Simulation summary

beta-FeB (010) (8.8 Å film) was studied in DFT-PBEsol, where its net spin moment equals 0.6 Bohr magnetons per atom.

cubic Au3In in Pm-3m, No. 221 was studied in DFT-r2SCAN, where its E_f equals -0.1 eV/atom.

rock-salt SrS in Fm-3m, No. 225 was studied in DFT-r2SCAN, where its volume per atom equals 28 Å³ per atom. Experiment gives it a volume of 27.26 Å³/atom (diffraction).

Within DFT-r2SCAN, orthorhombic Mg2PtO4 in Imma, No. 74 is found to have a crystal density of 6.60 g/cm3, an energy relative to competing phases of 11 meV per atom and an atomization energy per atom of 4.92 eV/atom.

tetragonal Ba2CaHg2 in P4/mbm, No. 127 was studied in r2SCAN+rVV10, where its E_f equals -0.5 eV/atom.

TaNbO5 in Pmm2 (+2% biaxial strain in the (001) plane) was studied in HSE06@PBE, where its calculated band gap E_g equals 3.4 eV.

MnRuAs in Ima2 was studied in DFT-r2SCAN, where its volume per atom equals 15 Å³ per atom. Experiment gives MnRuAs (P-62m) a volume of 14.76 Å³/atom (diffraction).

Within DFT-r2SCAN, orthorhombic W3MnB4 in Amm2, No. 38 is found to have a volume per atom of 10 Å³ per atom.

rhombohedral NaTaN2 in R-3m, No. 166 was studied in DFT-r2SCAN, where its lowest zone-center optical phonon frequency equals -67 cm^-1 and its maximum zone-center phonon frequency without the nonanalytic correction equals 676 cm^-1.

Th3Co in Cmcm was studied in DFT-PBEsol, where its volume per atom equals 25 Å³ per atom.

orthorhombic CsKPtP2 in Cmcm, No. 63 was studied in r2SCAN+rVV10, where its low-frequency dielectric constant equals 12.

rhombohedral CsBe2(BO3)F2 in R32, No. 155 was studied in DFT-HSE06, where its calculated min. direct gap equals 7.69 eV, its crystal density equals 3.31 g/cm3 and its energy relative to competing phases equals -34 meV per atom. Experimentally, it has an optical gap of 8.23 eV (UV absorption edge).